Calculated properties

La3TaO4N2 (Pc) | DFT-r2SCAN | volume: 15.3 Å³/atom
BeFeF5 (C2/c, monoclinic) | r2SCAN+U | volume: 12.8 Å³/atom
lithium fluoride (Fm-3m, cubic), pressurized to 15 GPa | r2SCAN+D3(BJ) | volume: 7.0 Å³/atom; vs lab value: LiF (Fm-3m) at ambient pressure: volume 8.17 Å³/atom (diffraction)
MgPd (P4/mmm) | DFT-r2SCAN | volume: 15.7 Å³/atom; vs lab value: MgPd (Pm-3m): volume 15.19 Å³/atom (diffraction)
Li2IrPt (P-6m2, hexagonal) | DFT-r2SCAN | volume: 13.4 Å³/atom
θ-TaN (P-6m2) | r2SCAN+SOC | volume: 10.8 Å³/atom; vs lab value: volume 10.78 Å³/atom (diffraction)
MgTaO2N (Cc, monoclinic) | r2SCAN+rVV10 | volume: 11.1 Å³/atom
Pb2SnS2Se (I4/mmm, tetragonal), (001) in-plane biaxial strain of -0.75% | PET-OMat-S (machine-learned potential) | volume: 27.0 Å³/atom
Ca2CrN3 (P-1, triclinic) | DFT-r2SCAN | volume: 13.6 Å³/atom; vs lab value: volume 13.78 Å³/atom (173 K, diffraction)
rock-salt zirconium monocarbide (Fm-3m, cubic) | DFT-r2SCAN | volume: 13.1 Å³/atom; vs lab value: volume 12.98 Å³/atom (298 K, diffraction)
YNi3Zn2 (P6/mmm), no spin | DFT-r2SCAN | volume: 14.4 Å³/atom
Na2SiAs2 (Ibam) | r2SCAN+rVV10 | volume: 23.5 Å³/atom
LiIn2 (F-43m) | DFT-r2SCAN | volume: 25.0 Å³/atom
boron nitride (Fmm2, orthorhombic), (010) in-plane biaxial strain of +1% | rev-vdW-DF2 | volume: 9.2 Å³/atom; vs lab value: unstrained BN (F-43m): volume 5.91 Å³/atom (diffraction)
C5H4OS2 (P21, monoclinic) | r2SCAN+D4 | volume: 12.6 Å³/atom
RhGa3 (Cmcm, orthorhombic) | DFT-r2SCAN | volume: 15.6 Å³/atom; vs lab value: RhGa3 (Cmc21): volume 15.56 Å³/atom (diffraction)
CsCoO2 (I4122, tetragonal) | r2SCAN+U | volume: 18.8 Å³/atom
K3MoO3(PO4) (C2/m, monoclinic) | DFT-r2SCAN | volume: 15.4 Å³/atom; vs lab value: volume 15.26 Å³/atom (293 K, diffraction)
TiTa2Ir5 (P4/mmm, tetragonal) | DFT-PBE | volume: 15.4 Å³/atom
Y2Ti3WO12 (P21/c, monoclinic) | DFT-r2SCAN | volume: 11.4 Å³/atom
PbSb2O6-type strontium metaantimonate (P-31m, trigonal) | DFT-PBEsol | volume: 14.6 Å³/atom; vs lab value: volume 14.35 Å³/atom (294 K, diffraction)
YAlSi (Cmcm, orthorhombic) | r2SCAN+rVV10 | volume: 19.5 Å³/atom; vs lab value: volume 19.57 Å³/atom (diffraction)
CuHgMn2O6 (C2/m, monoclinic) | DFT-r2SCAN | volume: 14.4 Å³/atom
rock-salt calcium selenide, +1% [001] uniaxial strain | DFT-PBEsol | volume: 25.4 Å³/atom
rock-salt lead(II) selenide, +3% [001] uniaxial strain | DFT-PBEsol | volume: 29.0 Å³/atom; vs lab value: unstrained PbSe (Fm-3m): volume 28.71 Å³/atom (diffraction)
Pa5SiSb3 (P63/mcm, hexagonal) | r2SCAN+rVV10 | volume: 24.6 Å³/atom
δ-AuSn (P63/mmc, hexagonal), pressurized to 6 GPa | DFT-r2SCAN | volume: 21.7 Å³/atom; vs lab value: AuSn (P63/mmc) at ambient pressure: volume 22.35 Å³/atom (diffraction)
BaHgGe2Se6 (P1, triclinic) | r2SCAN+rVV10 | volume: 27.6 Å³/atom
YAlN2 (P3m1), at 3 GPa | PET-OMAD-S (machine-learned potential) | volume: 13.8 Å³/atom
NaCd2ScTe4 (P-3m1, trigonal) | DFT-r2SCAN | volume: 32.2 Å³/atom
CaIn2 (P63/mmc, hexagonal) | DFT-PBEsol | volume: 26.2 Å³/atom
KCoIO6 (Imma, orthorhombic) | r2SCAN+U | volume: 13.0 Å³/atom